DFT results

compound  space group  case  method  volume [Å³/atom]  experiment
MoIn2SbO8  Cmmm, #65  -  PET-OMat-S (machine-learned potential)  12.6  -
SrCoHf2N4 (strontium cobalt hafnium nitride)  Cmcm, #63  -  r²SCAN  12.7  -
intermetallic ScCu9Ga2  R-3m, #166  -  r²SCAN  13.3  -
KBa2InI6 (potassium barium indium iodide)  R3, #146  -  r²SCAN+rVV10  50.3  -
zinc-blende indium monophosphide  -  -  r²SCAN  25.7  volume = 25.27 Å³/atom (diffraction)
C5H10N2NiO8  P-1  at 2 GPa  r²SCAN+rVV10  8.5  C5H10N2NiO8 (P-1) at ambient pressure: volume = 9.37 Å³/atom (200 K, diffraction)
cubic Laves phase HfZn2  -  -  BEEF-vdW  16.7  volume = 16.34 Å³/atom (diffraction)
ordered OsSi0.75Ge0.25  R3, #146  -  HSE06  13.7  -
TaNb2MoW12  Fmmm  at 8 GPa  r²SCAN  15.8  -
C24H30Ho2O18P6  P-1, #2  -  r²SCAN+rVV10  10.1  -
intermetallic CaLaNiCu  Amm2, #38  -  r²SCAN  23.2  -
intermetallic ScAgBi2  P4/nmm, #129  -  r²SCAN+rVV10  24.3  -
CsLi5Bi2  P3m1  -  optB88-vdW  28.8  -
LiGdHg7Zn7Se8S8  Cm, #8  -  r²SCAN+rVV10  24.2  -
Al8NbMo3N16H8  Pmm2, #25  -  r²SCAN  9.6  -
Ca8Cd3Ag  P422  -  PET-MAD-S 1.6 (machine-learned potential)  33.2  -
defect chalcopyrite CdAl2Te4  -  -  PET-OMat-S (machine-learned potential)  33.8  -
BaMg6Zn2  P4/mmm  -  r²SCAN  24.5  -
Zn(HF)2(AsF6)2  P-1  -  r²SCAN+rVV10  11.7  -
SrBaNI  P-3m1, #164  -  vdW-DF-cx  28.4  -
intermetallic CoPt8  I4/mmm, #139  -  EAM (force field)  14.6  -
CuAmBr6  C2/m  -  r²SCAN+rVV10  29.9  -
Sc2HfZn3  P4/mmm  -  r²SCAN  18.2  -
Ag2MgSnS4 (silver magnesium tin sulfide)  P-42m, #111  -  r²SCAN  23.9  -